At the HSE06 level, C8H10Br2Cl4N6O2Pd [P-1] shows a calculated Eg of 3.36 eV.
At the r²SCAN+rVV10 shifted to the HSE06 gap level, orthorhombic AmBrCl [Pnma] shows a refractive index na at 589 nm of 2.28, a refractive index nb at 589 nm of 2.30 and a c-axis refractive index at 589 nm of 2.26.
At the r²SCAN level, orthorhombic Zr2Co2Al [Immm] shows an atomic volume of 15.9 Å³/atom.
At the r²SCAN, against HSE06's band edges level, Cl_{i} in C-type Sc2O3 shows a donor CTL below the CB minimum of 3.88 eV, a depth ΔE of the deepest defect level from the closer of Ec and Ev of 1.81 eV and an EA − EV of 1.81 eV.
According to HSE06, a (11-1) slab of monoclinic Ag2CdSnTe3S [Cm] (top layer Te, then Sn, from the bulk band edges) has a conduction band minimum below the vacuum level of 4.68 eV.
According to PBEsol, orthorhombic LaCuO2 [Pmma] has an atomic volume of 15.7 Å³/atom. Measurements on LaCuO2 (R-3m) find a volume of 18.10 Å³/atom (diffraction).
At the r²SCAN+rVV10 level, La4SnBiN [Cmcm] shows a total DOS at the Fermi energy calculated with SOC of 0.49 per eV per atom.
According to r²SCAN + spin-orbit coupling, orthorhombic Sr3WO5Cl2 [Cmcm] has a VB spin splitting of 0.00 meV, a k-linear spin-splitting coefficient of the valence band of 0.00 eV Å, a spin-splitting energy ΔE (CB) of 0.00 meV and a conduction band spin splitting parameter αc of 0.00 eV Å.
According to r²SCAN+D4, triclinic Ag6Mo10O33 [P-1] has a unit cell dimension a of 7.506 Å, a unit-cell parameter b of 8.104 Å, a length of lattice vector c of 11.226 Å, an α of 83.81 deg, a β of 77.31 deg and a γ of 74.68 deg.
According to r²SCAN, cubic Rb4SrNp3O12 [Im-3m] has a net magnetization of 0.00 μB per atom.
At the r²SCAN level, IrSiTe [P21/c] (at 300 K) shows a phonon thermal conductivity of 27 W/(m·K), a lattice thermal conductivity without isotope scattering of 28 W/(m·K), a phonon thermal conductivity κph in grains of size 100 nm of 11 W/(m·K), a lattice contribution to the thermal diffusivity of 14 mm²/s, a CV/V of 1.92 MJ/(m³ K) and a Cv-weighted anharmonic phonon linewidth as % of frequency of 0.41.
According to r²SCAN+U, triclinic BaNi2TiO6 [P-1] (remark: the magnetic order is undecided) has a net magnetization of 0.20 μB per atom.
According to r²SCAN shifted to the HSE06 gap + spin-orbit coupling, trigonal Fr3Bi2Cl9 [P-3m1] has a long-wavelength refractive index of 1.96, a high-frequency dielectric constant of 3.86, a RI at 589 nm of 2.07, a birefringence in the long-wavelength limit of 0.001, a Δn(589 nm) of 0.001 and an Abbe number of 9.1.
At the HSE06 level, tetragonal LiAg2SbS4 [I-42m] shows a calculated Eg of 1.60 eV.
According to PBEsol, tetragonal ZnIn2PbAs4 [I-42m] has an atomic volume of 27.3 Å³/atom.
At the PBEsol level, NbVCo2 [P4/mmm] shows a unit cell dimension a of 2.773 Å and a length of lattice vector c of 6.523 Å.
At the r²SCAN level, orthorhombic YNiC2 [Amm2] shows a shear modulus μ of 104 GPa, a Young's modulus of 259 GPa, a ν of 0.24, a mass per unit volume of 5.88 g/cm3, a bulk modulus of elasticity of 157 GPa and a Ranganathan–Ostoja-Starzewski anisotropy index of 0.39.
At the r²SCAN+rVV10 level, AgIn3P2Se2 [P-4m2] shows a calculated Eg of 0.44 eV.
At the r²SCAN level, orthorhombic La4NiCu3 [Pmm2] shows a ΔEf of -0.18 eV per atom.
At the r²SCAN level, Sr3RhTiO7 [I4mm] shows a degree of spin polarization of the current of -60 %.
According to r²SCAN, Cu2Au4AlSn [R-3m] has a bulk modulus K of 115 GPa.
According to optB88-vdW, Y2RuNiZn [Imm2] has a mean density of states in a window of roughly ±0.2 eV centred on EF of 0.668 states/eV per atom.
At the HISS level, perovskite SrFeO3 (+3% uniaxial strain along [001]) shows a net magnetization of 0.80 μB per atom. In the lab, unstrained SrFeO3 (Pm-3m) shows a saturation moment per atom of 0.7 μB (in a saturating field, 4 K, pulsed-field magnetization along [111]).
At the HSE06 level, monoclinic SnPSe3 [Pc] shows a calculated maximum bandgap in the neighbourhood of the Fermi energy of 1.725 eV and a calculated E_LUMO − E_HOMO of 1.725 eV. Measurements on SnPSe3 (Pc) find a band gap of 2.0 eV (77 K).